[PBEsol] zincblende LiI (space group F-43m, No. 216): transverse speed of sound in a polycrystal = 1.149 km/s, elastic Debye temperature = 121.8 K [measured: LiI (Fm-3m): Debye temperature 200.5 K (calorimetric, low-temperature heat capacity); LiI (NaCl structure, Fm-3m): transverse speed of sound 1.609 km/s (polycrystal, derived from elastic constants and density, VRH average)]
[PET-OMAD-S (machine-learned potential)] Hg3BeTe4 (space group P-43m, No. 215): transverse speed of sound in a polycrystal = 1.433 km/s, elastic Debye temperature = 152.8 K
[PBEsol] ordered Mo0.5W0.5Si2 (space group Cmmm, No. 65): transverse speed of sound in a polycrystal = 4.899 km/s, elastic Debye temperature = 676.9 K
[PBEsol] A15 Mo3Si (space group Pm-3n, No. 223) (remark: doubtful): transverse speed of sound in a polycrystal = 3.911 km/s, elastic Debye temperature = 533.2 K [measured: Debye temperature 450 K]
[PET-OMAD-S (machine-learned potential)] HfTiC2 (space group P4/mmm): transverse speed of sound in a polycrystal = 4.146 km/s, elastic Debye temperature = 611.8 K
[PBEsol] GaBAsSb (space group R3m, No. 160), +0.8% isotropic strain within the (0001) plane: transverse speed of sound in a polycrystal = 3.194 km/s, elastic Debye temperature = 383.7 K
[PET-OMAD-S (machine-learned potential)] PbCaS2 (space group P4/mmm, No. 123): transverse speed of sound in a polycrystal = 2.421 km/s, elastic Debye temperature = 277.0 K
[PBEsol] 2H-SiC (space group P63mc, No. 186), -1.5% isotropic strain within the (0001) plane: transverse speed of sound in a polycrystal = 7.580 km/s, elastic Debye temperature = 1153 K [measured: unstrained SiC (3C, F-43m): Debye temperature 1200 K (300 K); unstrained SiC (phase not stated): transverse speed of sound 7.74 km/s (ceramic, SiC-B grade, density 3.23 g/cm3)]
[PET-OMAD-S (machine-learned potential)] ZrTiNi2Sn2 (space group P-4m2): transverse speed of sound in a polycrystal = 3.002 km/s, elastic Debye temperature = 380.6 K
[PBEsol] ordered K0.5Na0.5F (space group P4/mmm, No. 123): transverse speed of sound in a polycrystal = 2.914 km/s, elastic Debye temperature = 382.4 K
[PET-OMAD-S (machine-learned potential)] ordered Ta0.25Nb0.75C (space group Pm-3m, No. 221): transverse speed of sound in a polycrystal = 3.793 km/s, elastic Debye temperature = 566.2 K
[PET-OMAD-S (machine-learned potential)] Al6TiTa (space group Cmmm, No. 65): transverse speed of sound in a polycrystal = 4.112 km/s, elastic Debye temperature = 540.7 K
[PBEsol] V2CN (space group P-6m2): transverse speed of sound in a polycrystal = 4.493 km/s, elastic Debye temperature = 695.5 K
[MACE-MPA-0 (machine-learned potential)] ordered Si0.875Ge0.125 (space group P-43m, No. 215): transverse speed of sound in a polycrystal = 4.201 km/s, elastic Debye temperature = 505.9 K
[PET-OMAD-S (machine-learned potential)] ordered Zr0.75Ti0.25NiSn (space group P-43m, No. 215): transverse speed of sound in a polycrystal = 2.981 km/s, elastic Debye temperature = 375.1 K
[PBEsol] CuAu-type In0.5Ga0.5P: transverse speed of sound in a polycrystal = 2.978 km/s, elastic Debye temperature = 348.7 K